Calculated properties

Within r2SCAN, Ra3UO6 (P21/c) is found to have an energy of formation of -3.17 eV per atom.
Within r2SCAN+rVV10, Bi1 Np1 S4 Tl2 (P2/m, #10) is found to have an electrons per atom (filled shells, Np 6d) of 1.9, an electrons per atom (filled shells, Np 5f) of 4.2 and an electrons per atom (filled shells, S 3p) of 4.6.
Within r2SCAN+rVV10, As1 Ge1 Sb1 Sr2 (P2<sub>1</sub>/m, #11) is found to have a sunlight absorbed by an opaque piece of 65 %, a daylight through a 10 nm film of 42 %, a width of hyperbolic range of 0.00 eV and a mean interband ε2 from 800 to 2500 nm of 6.8.
Within HSE06, BaZnO2 (P3121) is found to have a theoretical band gap of 3.94 eV.
Within r2SCAN, H2 In1 O6 Pu1 (P-1, #2) is found to have a sizes of spin moments (with spin-orbit coupling, Pu) of 0.93 μB.
Ac1 O12 Sb5 (R-3m, #166) was studied in r2SCAN shifted to the HSE06 gap, where its refractive index at long wavelengths equals 1.96, its electronic permittivity equals 3.83, its refractive index at 589 nm equals 2.00, its birefringence at long wavelengths equals 0.007, its birefringence at 589 nm equals 0.011 and its Abbe number equals 31.
Mn1 S4 Zn3 (P-43m, #215) was studied in r2SCAN, where its field gradient Vzz (Zn) equals -0.80 ×10²¹ V/m², its field gradient's asymmetry (Zn) equals 0.01, its quadrupole coupling size (Zn) equals 2.36 MHz, its highest NQR line (Zn) equals 0.707 MHz, its field gradient Vzz (Mn) equals 0.026 ×10²¹ V/m² and its field gradient's asymmetry (Mn) equals 0.00.
The (001) surface of HfCoAl2 (Cmcm) (13.2 Å film) was studied in PBEsol, where its theoretical band gap equals 0.00 eV.
Mn1 Ni2 Pd1 (P4/mmm, #123) was studied in HISS, where its lowest optical phonon at the zone centre (negative if imaginary) equals 141.4 cm⁻¹.
Within r2SCAN, CaMgGeO<sub>4</sub> olivine (remark: without LO-TO splitting) is found to have a top optical phonon of 779 cm⁻¹.
Within r2SCAN+rVV10 with HSE06 band edges, InAs(110) [F-43m] on top of HfO<sub>2</sub>(001) [P4<sub>2</sub>/nmc], lattice match 2 is found to have a valence offset (film less substrate) of 3.56 eV and a conduction offset (film less substrate) of -2.46 eV.
B4 zinc oxide was studied in PBEsol, where its elastic constant C44 equals 36.03 GPa, its Poisson's ratio (Hill average) equals 0.373, its longitudinal speed of sound in a polycrystal equals 5.884 km/s, its transverse speed of sound in a polycrystal equals 2.651 km/s and its elastic Debye temperature equals 391.2 K. Experiment gives it a C44 of 42.47 GPa (hexagonal, single crystal, 298 K), a Poisson's ratio of 0.345 (isotropic average of measured elastic constants), a longitudinal speed of sound of 6.33 km/s, a transverse speed of sound of 2.8 km/s (ZnO structure, polycrystal) and a Debye temperature of 416 K (wurtzite, extrapolated to 0 K).
Within r2SCAN with HSE06 band edges, a Zn antisite on the As site in As2 Ca1 Zn2 (P-3m1, #164) (Δμ at the growth limit of lowest defect ΔH<sub>f</sub>) is found to have a formation energy with Fermi level at valence band top (charge +1) of 1.86 eV, a formation energy with Fermi level at valence band top (charge 0) of 2.18 eV, a formation energy with Fermi level at valence band top (charge -1) of 2.74 eV, a formation energy with Fermi level at valence band top (charge -2) of 3.66 eV and a formation energy with Fermi level at valence band top (charge -3) of 4.88 eV.
Within r2SCAN+rVV10, K(110) on a WB(110) substrate is found to have a work of separation of 1.19 J/m², a work of adhesion (at most twice the metal's surface energy) of 0.26 J/m², a contact angle of 0 degrees and a spacing of 2.50 Å.
Electron carriers in Al3 C3 Sc1 (P6<sub>3</sub>/mmc, #194) was studied in HSE06 + spin-orbit coupling, where its Seebeck coefficient at 300 K (doping 1e+18 per cm³) equals -498 μV/K, its Seebeck coefficient at 300 K (doping 1e+19 per cm³) equals -302 μV/K, its Seebeck coefficient at 300 K (doping 1e+20 per cm³) equals -126 μV/K and its Seebeck coefficient at 300 K (doping 1e+21 per cm³) equals -36 μV/K.
Ga1 Na1 Si1 (P6<sub>3</sub>/mmc, #194) was studied in PBEsol, where its shear modulus (Hill average) equals 26.51 GPa, its Young's modulus (Hill average) equals 64.79 GPa, its elastic constant C11 equals 148.2 GPa, its elastic constant C12 equals 40.80 GPa and its elastic constant C13 equals 6.87 GPa.